Task: estimate the r2SCAN result for T2-MgAl2C2 (P-3m1).
Answer: E_f -0.20 eV/atom

Q: What does r2SCAN+rVV10 give for Ag2SiTeS4 (P1)?
A: The E_f is -0.29 eV/atom.

Q: What does PBEsol give for rhombohedral Ti4Ir3 (No. 148)?
A: The E_f is -0.78 eV/atom.

Q: What does r2SCAN give for orthorhombic SrCoNb2N4 (No. 63)?
A: The E_f is -0.97 eV/atom.

Q: What does r2SCAN give for Li2CeHfSe4 (P2/m)?
A: The E_f is -1.64 eV/atom.

Q: What does r2SCAN give for trigonal Ba3Mg2PuO9 (No. 164)?
A: The E_f is -2.79 eV/atom.

Task: estimate the SCAN result for CdCl2 (R-3m).
Answer: E_f -1.36 eV/atom
As measured, it has a formation enthalpy of -391.5 kJ/mol (298 K).

Q: What does r2SCAN give for NaGdMnTiO6 (Pc)?
A: The E_f is -2.89 eV/atom.

Task: estimate the r2SCAN+rVV10 result for monoclinic Cs6AgBr5 (No. 12).
Answer: E_f -1.64 eV/atom

Q: What does rVV10 give for monoclinic C2N4O4Se3 (No. 15)?
A: The E_f is 0.32 eV/atom.

Q: What does r2SCAN+rVV10 give for tetragonal Ta2S8At (No. 97)?
A: The E_f is -0.66 eV/atom.

Task: estimate the r2SCAN result for Nb14MoGa (P4/mmm).
Answer: E_f -0.05 eV/atom

Q: What does r2SCAN give for L21 Co2FeGe?
A: The E_f is -0.20 eV/atom.
Experiment gives it a formation enthalpy of -46.39 kJ/mol (powder, 298 K, high-temperature direct synthesis calorimetry).

Task: estimate the r2SCAN+rVV10 result for K2Tl3InCl6 (C2/m).
Answer: E_f -1.50 eV/atom

Q: What does rev-vdW-DF2 give for monoclinic SnMoSe4 (No. 10)?
A: The E_f is -0.33 eV/atom.

Q: What does r2SCAN give for monoclinic Pd2InSi (No. 14)?
A: The E_f is -0.58 eV/atom.

Q: What does r2SCAN+U give for triclinic CdMn2(P2O7)2 (No. 2)?
A: The E_f is -2.32 eV/atom.

Task: estimate the rVV10 result for RbPb2Br5 (I4/mcm).
Answer: E_f -1.18 eV/atom

Q: What does rSCAN give for Si2Se3O (C2) (remark: doubtful: it includes the strain energy of another functional's geometry)?
A: The E_f is -1.03 eV/atom.

Task: estimate the HSE06, corrected for spin-orbit coupling result for orthorhombic Tb4GaSbS9 (No. 41).
Answer: E_f -1.73 eV/atom

Task: estimate the r2SCAN+rVV10 result for RhTh4Te2Se (P2/m).
Answer: E_f -1.33 eV/atom

Task: estimate the r2SCAN result for SrSiF6 (Fm-3m).
Answer: E_f -3.77 eV/atom

Q: What does r2SCAN+U give for orthorhombic Cu3FeRh4O9 (No. 36)?
A: The E_f is -0.99 eV/atom.

Q: What does r2SCAN give for orthorhombic CoGeNi2Si4 (No. 25) (remark: doubtful: it includes the strain energy of another functional's geometry)?
A: The E_f is -0.03 eV/atom.